Compound, Symmetry, Case, measured, Functional, Remark, Result
NiTbGe3, Cmmm, -, -, r2SCAN, -, Drude plasma frequency in the a direction 4.9 eV; ωp (E ∥ b) 2.5 eV; plasma frequency ωp along c 4.6 eV
rock-salt InTe, -, -, -, SOGGA, -, "near-Fermi-level density of states (DOS, window half-width ≈ 0.4 eV) 0.417 states/eV per atom"
BiGeF7, P2_1, valence-band holes, -, HSE06+SOC, -, absolute Seebeck coefficient S(T = 900 K) at doping level N = 1e+18 cm⁻³ 685 μV K⁻¹; absolute Seebeck coefficient S(T = 900 K) at doping level N = 1e+19 cm⁻³ 487 μV K⁻¹; absolute Seebeck coefficient S(T = 900 K) at doping level N = 1e+20 cm⁻³ 292 μV K⁻¹; absolute Seebeck coefficient S(T = 900 K) at doping level N = 1e+21 cm⁻³ 121 μV K⁻¹
HoLiRb2F6, Fm-3m, -, -, SevenNet-l3i5 (machine-learned potential), without LO-TO splitting, highest-frequency Γ mode without LO–TO splitting 466 cm^-1
Al12Mn5Eu2, R-3m, -, -, r2SCAN, -, enthalpy of formation -0.3 eV/atom
ZnFe5Ta4, P4/mmm, -, -, r2SCAN, -, K0 191 GPa
VCo3, Pm-3m, -, VCo3 (P6/mmm): volume = 11.21 Å³/atom (diffraction), r2SCAN, -, volume 11 Å^3/atom
Cs4H2Te, Cmmm, -, -, HSE06, -, calculated Eg 2.9 eV